DFT results

At the r2SCAN level, V2N (Pnnm) shows a V/N of 10.3 Å³/atom.

According to r2SCAN, TlCu2Te2 (I4/mmm) has a V/N of 25.0 Å³/atom.

At the r2SCAN level, CsScSn (P4/nmm) shows a V/N of 39.5 Å³/atom.

At the r2SCAN level, Ca3Rh4Ge4 (I-43m) shows a V/N of 19.7 Å³/atom.

At the r2SCAN level, Pd3HgPbS2 (R-3m) shows a V/N of 20.2 Å³/atom.

According to r2SCAN+rVV10, ThGeF8 (Cm) has a V/N of 14.9 Å³/atom.

At the PET-OMAD-S (machine-learned potential) level, Ba2CuO2Cl (R-3m) shows a V/N of 24.5 Å³/atom. In the lab, it shows a volume of 24.99 Å³/atom (diffraction).

According to r2SCAN, CeCo12B6 (R-3m) has a V/N of 9.8 Å³/atom.

According to PBE, K2MgCl4 (I4/mmm) has a V/N of 28.1 Å³/atom.

According to r2SCAN, CaI2O8 (P2) has a V/N of 14.3 Å³/atom.

At the PBEsol+D3(BJ) level, Ga3AlN4 (I-42m) shows a V/N of 11.1 Å³/atom.

At the PBE level, ReMoO6 (P6/mmm) shows a V/N of 15.0 Å³/atom.

According to PBE, NaBaInP2 (P21/c) has a V/N of 27.5 Å³/atom.

According to PET-MAD-S 1.6 (machine-learned potential), tetragonal PbTiO3 has a V/N of 13.1 Å³/atom. As measured, PbTiO3 (P4mm) has a volume of 12.68 Å³/atom (298 K, diffraction).

According to PET-OMat-S+D3(BJ) (machine-learned potential), 2H-AgInO2 (P63/mmc) has a V/N of 15.0 Å³/atom. Experiment gives AgInO2 (R-3m) a volume of 14.63 Å³/atom (diffraction).

According to PBEsol, PbGe (P63mc) has a V/N of 31.5 Å³/atom.